Within PET-MAD-S 1.6 (machine-learned potential), tetragonal ordered CsLiS0.5Se0.5 in P4mm is found to have a lowest optical phonon at the zone centre (negative if imaginary) of 59.10 cm⁻¹.

Sr2LaFe2O7 in I4/mmm was studied in HSE06 hybrid DFT, where its theoretical least direct gap equals 1.34 eV.

Tl3La2NdSe6 in C2/m was studied in r2SCAN+rVV10, where its hole mass (normal to the ab plane) equals 0.23 m_e, its hole mass (along a) equals 0.45 m_e and its hole mass (along b) equals 0.45 m_e.

The Ga 2p core level of InGaO3 in R-3 (reference: gallium, in space group 64) was studied in r2SCAN meta-GGA, where its binding energy from the valence band top equals 1115.00 eV, its binding energy shift equals -1.40 eV, its initial state part of the shift equals -3.49 eV and its screening part of the shift equals 2.09 eV.

The P–Al complex (P_Si–Al_Si) in elemental silicon was studied in r2SCAN meta-GGA, where its binding energy (positive if they attract) (Al_Si(-1) + P_Si(+1) → Al_Si–P_Si(0)) equals 0.87 eV.

Within r2SCAN meta-GGA, Hf2TiNi2Pd2P4 in Pm is found to have a formation energy of -1.0 eV/atom.

Within r2SCAN+rVV10, hexagonal vanadium(II) sulfide in P63/mmc is found to have a net magnetic moment of 0.0 μB/atom.

monoclinic C6H6OS4 in Cc was studied in r2SCAN+rVV10, where its bulk modulus equals 12 GPa.

Within HSE06 hybrid DFT, the (100) surface of Nd3Au3Bi4 in I-43d (ending in 2 Bi over Nd2Au2, from the bulk band edges) (remark: 4f levels left out) is found to have a surface ionization energy of 4.5 eV.

rhombohedral Sb2Se2Te in R3m (uniaxial strain ε = -2% along [0001]) was studied in r2SCAN+D3(BJ), where its mean transverse strain equals 0.400 %.

Within HSE06 hybrid DFT, CsGdFeO3 in P21/m is found to have a sizes of the largest moments within atomic spheres (Gd) of 6.87 μB and a sizes of the largest moments within atomic spheres (Fe) of 3.23 μB.

2H-WSe2 in P63/mmc (-3% uniaxial strain along [0001]) was studied in rev-vdW-DF2 (remark: without LO-TO splitting), where its highest zone-center phonon frequency equals 302 cm-1. In the lab, unstrained WSe2 (P63/mmc) shows a highest zone-centre phonon of 310 cm⁻¹ (resonant Raman scattering).

monoclinic LuS8V6 in P2/c was studied in r2SCAN meta-GGA, where its volume equals 17 Å³/atom.

Ti2AlN in P63/mmc was studied in r2SCAN meta-GGA, where its mean linear thermal expansion (1000 K) equals 9.2 ppm/K and its mean linear thermal expansion (1300 K) equals 9.3 ppm/K.

The (10-11) surface of WRu5Si4 in R-3m was studied in r2SCAN meta-GGA, where its work function equals 4.7 eV.

Dy on Ba's site in Ba4Zr3O10 in I4/mmm (site 4e at 0 0 0.3, in the growth that favours it most) was studied in r2SCAN with HSE06 band edges (remark: further charges may be stable), where its formation energy with Fermi level at valence band top (charge +1) equals -2.66 eV and its formation energy with Fermi level at valence band top (charge 0) equals 2.02 eV.